Calculated properties

Sb5Se5S2 (C2/m) was studied in r2SCAN+rVV10 (remark: elastically unstable), where its 11 component of the elastic stiffness tensor in Voigt notation equals 53.7 GPa, its 12 component of the elastic stiffness tensor in Voigt notation equals 32.5 GPa, its 13 component of the elastic stiffness tensor in Voigt notation equals 12.1 GPa, its 22 component of the elastic stiffness tensor in Voigt notation equals 79.6 GPa, its 23 component of the elastic stiffness tensor in Voigt notation equals 11.9 GPa and its 33 component of the elastic stiffness tensor in Voigt notation equals 41.3 GPa.
HgNaSb (P6_3mc) was studied in r2SCAN+rVV10, where its interband ε_2 at 0.5 eV equals 4.6, its interband ε_2 at 0.75 eV equals 6.2, its interband ε_2 at 1 eV equals 10, its interband ε_2 at 1.25 eV equals 12, its interband ε_2 at 1.5 eV equals 13 and its interband ε_2 at 2 eV equals 20.
Within r2SCAN+rVV10, a dilute solid solution of manganese in 1T-vanadium disulfide (remark: it replaces V; with a chemical potential of -3.08 eV for the replaced atom) is found to have a dissolution energy from the elemental solute of -2.23 eV.
Within BEEF-vdW, Mg3RhSc4 (P4/mmm) is found to have a density of states within about 0.2 eV of the Fermi energy of 1.020 states/eV per atom.
Within r²SCAN, Pt2SnU2 (P4_2/mnm) is found to have a density of states at the Fermi energy of 0.77 per eV per atom.
Within r²SCAN, AlGa2Hf (I-4m2) is found to have a shear modulus μ of 86.6 GPa, an E-modulus of 208 GPa, a lateral contraction ratio ν of 0.20, a mass per unit volume of 8.51 g/cm^3, a modulus of hydrostatic compression of 115 GPa and a universal elastic anisotropy (A_U) of 0.57.
open-framework silicon (Si24) (uniaxially strained by -0.8% along [001]) was studied in PET-OMat-S (machine-learned potential), where its average volume per atom equals 21.9 Å3/atom. When unstrained Si (Fd-3m) is measured, the volume is 20.02 Å³/atom (diffraction).
NTi4 (Cmmm) was studied in r2SCAN+DMFT at 600 K with a fixed double counting, where its relative DMFT spectral weight of the magnetic ions at the poorer gap edge (taken as 0 for no gap or a gap set by a wide band) equals 0.00 %.
Bi2O7Te2 (C2/m) was studied in r²SCAN, where its V_zz(Bi) equals -58.1 ×10²¹ V/m², its asymmetry parameter η of the Bi EFG tensor equals 0.42, its magnitude of C_Q(Bi) equals 593 MHz, its frequency of the uppermost Bi NQR line equals 97.4 MHz, its V_zz(Te) equals -50.5 ×10²¹ V/m² and its asymmetry parameter η of the Te EFG tensor equals 0.47.
A (10-10) slab of Co3GeY2 (P6_3/mmc) (slab thickness = 4.5 Å) was studied in PBEsol+DMFT, where its maximum long-time d-shell magnetic moment in the paramagnetic phase equals 0.968 Bohr magnetons, its largest unscreened (instantaneous) d-shell local moment equals 1.578 Bohr magnetons and its m*/m_band equals 2.182.
Within r²SCAN, the largely disordered ScY–HfO2 interface (remark: a learned potential made the glass) is found to have a work function of the separated electrode of 3.023 eV and a work of separation W_sep without relaxation of 4.466 J/m^2.
Within SG4, Ge2HfO8Zr (Immm) (pressurized to 5 GPa) is found to have a lowest ω_opt(Γ) (< 0 if imaginary) of -66.40 1/cm.
Within PBEsol+DMFT, FeNbO6Pb2 (Fm-3m) (keeping the Pb2AlNbO6 lattice) is found to have a maximum long-time d-shell magnetic moment in the paramagnetic phase of 4.595 Bohr magnetons and a largest unscreened (instantaneous) d-shell local moment of 4.633 Bohr magnetons.
Mn5Si (R32) was studied in GGA-PBEsol, where its average volume per atom equals 10.5 Å3/atom.
Within GGA-PBEsol, Ag2S3Si (P2_1/c) ((001) biaxial strain, ε_∥ = +3%, ε_⊥ = 0) is found to have a hole conductivity effective mass (directional harmonic mean) of 1.232 m0, an E_strain of 7.450 meV atom⁻¹ and an average in-plane normal stress (+ tensile, − compressive) of 1.113 GPa.
Within r²SCAN, BaLaMg2Sn2 (P-3m1) is found to have an occupation n_5p per Ba atom of 6.0, a barycentre of the filled part of the Ba 5p band referenced to the Fermi energy of -14.25 eV, an occupation n_5d per La atom of 2.6, a barycentre of the filled part of the La 5d band referenced to the Fermi energy of -2.16 eV, an occupation n_4f per La atom of 0.1 and a barycentre of the filled part of the La 4f band referenced to the Fermi energy of -1.55 eV.